DFT results

compound & symmetry & system & experiment & functional & remark & result \\
\hline
Nb$_2$Se (2L) & - & - & - & r2SCAN+rVV10 & this method failed a lab check: work of separation & work of separation 0.541 J/m² \\
SrB$_4$O$_7$ & Pmn2$_1$, orthorhombic & - & density 4.01 g/cm³ (orthorhombic, single crystal) & r2SCAN meta-GGA & - & energy above hull 0.0 meV/atom; cohesive energy 6.69 eV/atom; density 4.01 g/cm³ \\
hafnon (HfSiO$_4$) & - & oxygen vacancy next to a lanthanum atom occupying a hafnium lattice site ($\mathrm{V_{O}}$–$\mathrm{La_{Hf}}$) & - & r2SCAN meta-GGA & - & binding energy (positive if they attract) (La_Hf(-1) + v_O(+2) → La_Hf–v_O(+1)) 1.46 eV; binding energy (positive if they attract) (La_Hf(-1) + v_O(0) → La_Hf–v_O(-1)) 0.69 eV; binding energy (positive if they attract) (La_Hf(-1) + v_O(-1) → La_Hf–v_O(-2)) 0.53 eV; binding energy (positive if they attract) (La_Hf(-1) + v_O(-2) → La_Hf–v_O(-3)) -0.34 eV \\
MgCd$_2$S$_3$ & Cmc2$_1$, orthorhombic & T = 300 K & - & r2SCAN meta-GGA & - & frequency below which heat is carried in 100 nm grains (50%) 43 cm-1; frequency below which heat is carried in 100 nm grains (90%) 99 cm-1 \\
HfFe$_2$B$_2$ & I4/mmm, tetragonal & - & - & r2SCAN meta-GGA & - & net magnetic moment 0.8 μB per atom \\
HfO$_2$ & - & indium hopping between interstitial positions, monoclinic, +3 charge state & - & RPA+ on HSE06's orbitals & this method missed its lab check & migration barrier (within the (-1 0 2) plane) 2.53 eV \\
beta-HgS & - & under uniaxial strain of +1% in the [001] direction & HgS (F-43m): optical gap 0.54 eV (film, absorption edge from transmission and reflection) & PBEsol+D3 & - & calculated band gap 0.0 eV \\
RbNaMnCl6 & P312 & - & - & r2SCAN+U+rVV10 & - & mean electron effective mass 9.70 electron masses \\
Zn2In2S5 & R3m & - & band gap 2.5 eV (IIIa, 300 K, direct, E perpendicular to c, reflection) & r2SCAN-L & - & calculated smallest direct gap 0.258 eV \\
PuCoGeH$_2$ & Cmcm, orthorhombic & - & - & HSE06 hybrid DFT & - & calculated band gap 0.0 eV \\
Mn$_4$CoZnN$_2$ & P$\bar{6}$m2, hexagonal & - & - & r2SCAN meta-GGA & - & field gradient Vzz (Co) -4.70 ×10²¹ V/m²; field gradient's asymmetry (Co) 0.95; quadrupole coupling size (Co) 47.7 MHz; highest NQR line (Co) 9.22 MHz; field gradient Vzz (Zn) -5.64 ×10²¹ V/m²; field gradient's asymmetry (Zn) 0.02 \\
NdNi2P2 & I4/mmm & - & - & r2SCAN meta-GGA & - & states at the Fermi level per eV per atom of its element (Nd 5d) 0.32; states at the Fermi level per eV per atom of its element (Ni 3d) 0.41; states at the Fermi level per eV per atom of its element (P 3p) 0.20 \\